{"formula": "sodium yttrium sulfide (NaYS2)", "sg": "R-3m", "xc": "PBEsol", "average linear thermal expansion coefficient at 300 K [×10⁻⁶ K⁻¹]": 17.33, "macroscopic Grüneisen parameter at 300 K": 1.414, "C_p(300 K) [J/(mol K)]": 94.88, "third-law entropy at 298.15 K [J/(mol K)]": 121.72}
{"formula": "rubidium (Rb)", "sg": "Im-3m", "lab value": "linear thermal expansion coefficient = 90 10⁻⁶/K (295 K), Grüneisen parameter = 1.48 (bcc), heat capacity = 30.8 J/(mol K) (293 K), standard entropy = 76.78 J/(mol K) (298.15 K)", "xc": "PBEsol", "remark": "doubtful", "average linear thermal expansion coefficient at 300 K [×10⁻⁶ K⁻¹]": 69.47, "macroscopic Grüneisen parameter at 300 K": 1.249, "C_p(300 K) [J/(mol K)]": 27.52, "third-law entropy at 298.15 K [J/(mol K)]": 74.66}
{"formula": "NaCl-type scandium monosulfide (ScS)", "xc": "PBE", "average linear thermal expansion coefficient at 300 K [×10⁻⁶ K⁻¹]": 13.90, "macroscopic Grüneisen parameter at 300 K": 1.947, "C_p(300 K) [J/(mol K)]": 47.06, "third-law entropy at 298.15 K [J/(mol K)]": 55.56}
{"formula": "ordered Mg2Sn0.25Ge0.75", "sg": "Pm-3m", "xc": "PBEsol", "average linear thermal expansion coefficient at 300 K [×10⁻⁶ K⁻¹]": 15.63, "macroscopic Grüneisen parameter at 300 K": 1.387, "C_p(300 K) [J/(mol K)]": 71.10, "third-law entropy at 298.15 K [J/(mol K)]": 92.88}
{"formula": "B1 potassium iodide (KI)", "lab value": "linear thermal expansion coefficient = 40 10⁻⁶/K (300 K), Grüneisen parameter = 1.63 (298.15 K, thermodynamic), heat capacity = 52.8 J/(mol K) (300 K), standard entropy = 106.3 J/(mol K) (298.15 K, evaluated compilation)", "xc": "PBEsol", "average linear thermal expansion coefficient at 300 K [×10⁻⁶ K⁻¹]": 39.12, "macroscopic Grüneisen parameter at 300 K": 1.551, "C_p(300 K) [J/(mol K)]": 51.94, "third-law entropy at 298.15 K [J/(mol K)]": 105.86}
{"formula": "CsCl-type IrAl", "xc": "PBEsol", "average linear thermal expansion coefficient at 300 K [×10⁻⁶ K⁻¹]": 7.837, "macroscopic Grüneisen parameter at 300 K": 2.101, "C_p(300 K) [J/(mol K)]": 45.42, "third-law entropy at 298.15 K [J/(mol K)]": 54.80}
{"formula": "beryllium (Be)", "sg": "P63/mmc", "lab value": "linear thermal expansion coefficient = 11.5 10⁻⁶/K (α), Grüneisen parameter = 1.17 (at normal volume (V/V0 = 1)), heat capacity = 16.4 J/(mol K) (hcp, 298 K), standard entropy = 2.28 cal/(mol K)", "xc": "PBEsol", "average linear thermal expansion coefficient at 300 K [×10⁻⁶ K⁻¹]": 10.03, "macroscopic Grüneisen parameter at 300 K": 1.135, "C_p(300 K) [J/(mol K)]": 15.72, "third-law entropy at 298.15 K [J/(mol K)]": 8.805}
{"formula": "rock salt hafnium carbide (HfC)", "lab value": "linear thermal expansion coefficient = 6.6 10⁻⁶/K (fcc), heat capacity = 37.4 J/(mol K) (B1), standard entropy = 9.85 cal/(mol K) (298 K)", "xc": "PBEsol", "average linear thermal expansion coefficient at 300 K [×10⁻⁶ K⁻¹]": 5.264, "macroscopic Grüneisen parameter at 300 K": 1.574, "C_p(300 K) [J/(mol K)]": 37.92, "third-law entropy at 298.15 K [J/(mol K)]": 39.16}
{"formula": "cubic diamond (carbon) (C)", "lab value": "linear thermal expansion coefficient = 1 10⁻⁶/K (293 K, selected literature value), Grüneisen parameter = 1.1 (diamond, 293 K, from expansion), heat capacity = 6.113 J/(mol K) (diamond, 298 K), standard entropy = 2.377 J/(mol K) (diamond, 298 K)", "xc": "PET-OMAD-S (machine-learned potential)", "average linear thermal expansion coefficient at 300 K [×10⁻⁶ K⁻¹]": 1.292, "macroscopic Grüneisen parameter at 300 K": 0.851, "C_p(300 K) [J/(mol K)]": 6.540, "third-law entropy at 298.15 K [J/(mol K)]": 2.518}
{"formula": "HfMg2B6", "sg": "R-3m", "xc": "PBEsol", "average linear thermal expansion coefficient at 300 K [×10⁻⁶ K⁻¹]": 6.700, "macroscopic Grüneisen parameter at 300 K": 1.322, "C_p(300 K) [J/(mol K)]": 148.32, "third-law entropy at 298.15 K [J/(mol K)]": 115.20}
{"formula": "rock-salt SrSe", "sg": "Fm-3m", "xc": "PBEsol", "average linear thermal expansion coefficient at 300 K [×10⁻⁶ K⁻¹]": 14.39, "macroscopic Grüneisen parameter at 300 K": 1.455, "C_p(300 K) [J/(mol K)]": 49.40, "third-law entropy at 298.15 K [J/(mol K)]": 81.18}
{"formula": "zinc-blende InAs", "sg": "F-43m", "lab value": "linear thermal expansion coefficient = 4.5 10⁻⁶/K (zincblende, 300 K), Grüneisen parameter = 0.54 (298 K), heat capacity = 47.78 J/(mol K) (cubic), standard entropy = 18.1 cal/(mol K) (298 K)", "xc": "PET-OMAD-S (machine-learned potential)", "average linear thermal expansion coefficient at 300 K [×10⁻⁶ K⁻¹]": 6.099, "macroscopic Grüneisen parameter at 300 K": 0.704, "C_p(300 K) [J/(mol K)]": 47.78, "third-law entropy at 298.15 K [J/(mol K)]": 78.40}
{"formula": "halite (sodium chloride) (NaCl)", "lab value": "linear thermal expansion coefficient = 40 10⁻⁶/K (300 K), Grüneisen parameter = 1.6, heat capacity = 49.8 J/(mol K) (rock salt, 273 K), standard entropy = 72.38 J/(mol K) (298 K)", "xc": "PBE", "average linear thermal expansion coefficient at 300 K [×10⁻⁶ K⁻¹]": 39.96, "macroscopic Grüneisen parameter at 300 K": 1.681, "C_p(300 K) [J/(mol K)]": 50.90, "third-law entropy at 298.15 K [J/(mol K)]": 73.68}
{"formula": "L12 trititanium aluminide (Ti3Al)", "lab value": "Ti3Al (P63/mmc): linear thermal expansion coefficient = 12 10⁻⁶/K (296 to 1273 K)", "xc": "PBEsol", "average linear thermal expansion coefficient at 300 K [×10⁻⁶ K⁻¹]": 9.356, "macroscopic Grüneisen parameter at 300 K": 1.391, "C_p(300 K) [J/(mol K)]": 94.64, "third-law entropy at 298.15 K [J/(mol K)]": 107.44}
{"formula": "rock-salt ScSe", "sg": "Fm-3m", "xc": "PBEsol", "average linear thermal expansion coefficient at 300 K [×10⁻⁶ K⁻¹]": 14.15, "macroscopic Grüneisen parameter at 300 K": 1.921, "C_p(300 K) [J/(mol K)]": 49.18, "third-law entropy at 298.15 K [J/(mol K)]": 69.62}
{"formula": "TaV3", "sg": "Fm-3m", "xc": "PBEsol", "average linear thermal expansion coefficient at 300 K [×10⁻⁶ K⁻¹]": 8.136, "macroscopic Grüneisen parameter at 300 K": 1.667, "C_p(300 K) [J/(mol K)]": 99.48, "third-law entropy at 298.15 K [J/(mol K)]": 132.00}
{"formula": "CsCl-type LuAu", "xc": "PBEsol", "average linear thermal expansion coefficient at 300 K [×10⁻⁶ K⁻¹]": 12.52, "macroscopic Grüneisen parameter at 300 K": 2.068, "C_p(300 K) [J/(mol K)]": 51.14, "third-law entropy at 298.15 K [J/(mol K)]": 105.36}
{"formula": "W", "sg": "Im-3m", "lab value": "linear thermal expansion coefficient = 4.5 10⁻⁶/K (298 K, CRC Handbook value), Grüneisen parameter = 1.7 (298 K, thermal expansion), heat capacity = 24.6 J/(mol K) (298 K), standard entropy = 7.8 cal/(mol K) (Na type (bcc), 298 K)", "xc": "PET-OMAD-S (machine-learned potential)", "average linear thermal expansion coefficient at 300 K [×10⁻⁶ K⁻¹]": 5.193, "macroscopic Grüneisen parameter at 300 K": 1.824, "C_p(300 K) [J/(mol K)]": 24.00, "third-law entropy at 298.15 K [J/(mol K)]": 33.84}
{"formula": "Cs3RbH4", "sg": "Pm-3m", "xc": "PBEsol", "remark": "doubtful", "average linear thermal expansion coefficient at 300 K [×10⁻⁶ K⁻¹]": 38.16, "macroscopic Grüneisen parameter at 300 K": 1.089, "C_p(300 K) [J/(mol K)]": 166.56, "third-law entropy at 298.15 K [J/(mol K)]": 284.24}
{"formula": "ordered HgSe0.25S0.75", "sg": "P-43m", "xc": "PBEsol", "average linear thermal expansion coefficient at 300 K [×10⁻⁶ K⁻¹]": 2.697, "macroscopic Grüneisen parameter at 300 K": 0.314, "C_p(300 K) [J/(mol K)]": 47.44, "third-law entropy at 298.15 K [J/(mol K)]": 90.80}
{"formula": "K3Ba", "sg": "Fm-3m", "xc": "PBEsol", "remark": "doubtful", "average linear thermal expansion coefficient at 300 K [×10⁻⁶ K⁻¹]": 48.29, "macroscopic Grüneisen parameter at 300 K": 1.124, "C_p(300 K) [J/(mol K)]": 107.48}
{"formula": "zinc blende indium phosphide (InP)", "sg": "F-43m", "case": "under 6 GPa pressure", "lab value": "InP (F-43m) at ambient pressure: Grüneisen parameter = 0.6 (high-temperature value, thermal expansion), heat capacity = 45.4 J/(mol K) (298 K), standard entropy = 59.8 J/(mol K) (298.15 K, evaluated compilation); InP (zincblende, F-43m) at ambient pressure: linear thermal expansion coefficient = 4.5 10⁻⁶/K (298 K)", "xc": "PET-OMAD-S (machine-learned potential)", "average linear thermal expansion coefficient at 300 K [×10⁻⁶ K⁻¹]": 0.424, "macroscopic Grüneisen parameter at 300 K": 0.075, "C_p(300 K) [J/(mol K)]": 44.28, "third-law entropy at 298.15 K [J/(mol K)]": 63.26}
{"formula": "fcc platinum (Pt)", "lab value": "linear thermal expansion coefficient = 9 10⁻⁶/K (fcc, 293 K), Grüneisen parameter = 2.54 (fcc), heat capacity = 26.1 J/(mol K), standard entropy = 41.8 J/(mol K) (fcc, 298 K)", "xc": "PBEsol", "average linear thermal expansion coefficient at 300 K [×10⁻⁶ K⁻¹]": 8.155, "macroscopic Grüneisen parameter at 300 K": 2.554, "C_p(300 K) [J/(mol K)]": 25.75, "third-law entropy at 298.15 K [J/(mol K)]": 40.47}
{"formula": "rock-salt YN", "sg": "Fm-3m", "lab value": "heat capacity = 39.3 J/(mol K) (298 K), standard entropy = 37.67 J/(mol K) (298 K)", "xc": "PET-OMAD-S (machine-learned potential)", "average linear thermal expansion coefficient at 300 K [×10⁻⁶ K⁻¹]": 9.206, "macroscopic Grüneisen parameter at 300 K": 1.824, "C_p(300 K) [J/(mol K)]": 42.20, "third-law entropy at 298.15 K [J/(mol K)]": 43.00}